ScCo3Si2 (space group No. 191)
functional: DFT-r2SCAN
volume: 12.6 Å³/atom

ZrCoP (space group No. 11)
functional: DFT-r2SCAN
volume: 13.8 Å³/atom

KInS2 (space group No. 166)
functional: DFT-r2SCAN
volume: 24.0 Å³/atom
expt.: KInS2 (C2/c): volume = 27.91 Å³/atom (diffraction)

Mg6Pd2Sn (space group No. 71)
functional: DFT-r2SCAN
volume: 20.4 Å³/atom

CaMn3Al9 (space group C2/m)
functional: DFT-r2SCAN
volume: 16.0 Å³/atom

Gd5Si3 (space group No. 193)
functional: DFT-PBEsol
volume: 24.5 Å³/atom
expt.: volume = 25.19 Å³/atom (diffraction)

Ba2N2At (space group No. 15)
functional: r2SCAN+rVV10
volume: 27.6 Å³/atom

Sc2S2Se (space group No. 71)
functional: DFT-PBEsol
volume: 22.0 Å³/atom

CuAlxSc1−xO2 (x = 0.9) (space group No. 194), configurationally random alloy
functional: DFT-r2SCAN
volume: 10.2 Å³/atom

Ba8InGa2 (space group No. 12)
functional: DFT-r2SCAN
volume: 44.7 Å³/atom

BaAg2S2 (space group No. 164)
functional: DFT-PBEsol
volume: 22.8 Å³/atom
expt.: volume = 23.97 Å³/atom (diffraction)

Hf3WCN3 (space group No. 38)
functional: MACE-MPA-0 (machine-learned potential)
volume: 11.4 Å³/atom

Y5SiS4 (space group No. 87)
functional: DFT-r2SCAN
volume: 22.0 Å³/atom

La2CaAl (space group No. 99)
functional: DFT-HSE06
volume: 33.6 Å³/atom

ε-Ti2N, -0.75% uniaxial strain along [110]
functional: GFN1-xTB (tight binding)
volume: 12.3 Å³/atom
expt.: unstrained Ti2N (P42/mnm): volume = 12.37 Å³/atom (diffraction)

SrScPt2Ga2 (space group No. 164)
functional: rev-vdW-DF2
volume: 20.5 Å³/atom

Ta6CrRh (space group I4/mmm)
functional: DFT-r2SCAN
volume: 16.6 Å³/atom

O (space group No. 136), at 6 GPa
functional: PET-OMat-S+D3(BJ) (machine-learned potential)
remark: doubtful: it relaxed to a cell whose proportions differ from the given one's by over 8%
volume: 12.5 Å³/atom

Co2CuIn4 (space group No. 12)
functional: PET-OMat-S (machine-learned potential)
remark: doubtful: it relaxed to a cell whose proportions differ from the given one's by over 8%
volume: 18.6 Å³/atom

Hf3Al5B (space group No. 155)
functional: DFT-PBEsol
volume: 16.1 Å³/atom

TiNiGe (space group No. 129)
functional: PET-OMat-S (machine-learned potential)
volume: 14.2 Å³/atom

Ba5Bi3O11 (space group No. 38)
functional: DFT-r2SCAN
volume: 18.5 Å³/atom

stannite-type Cu2HgSiTe4
functional: WC
volume: 28.2 Å³/atom

Bi2O3 (space group No. 205)
functional: DFT-r2SCAN
volume: 18.2 Å³/atom
expt.: Bi2O3 (P-421c): volume = 16.88 Å³/atom (diffraction)